How well do first-principles methods describe Y3Pd (Pnma)?

Band gap. Experiment gives 0 eV (metallic, no gap). Calculations give 0.00 eV with PBEsol, 0.00 eV with HSE06, 0.00 eV with mBEEF, 0.00 eV with r2SCAN, 0.00 eV with r2SCAN+rVV10 and 0.00 eV with LDA.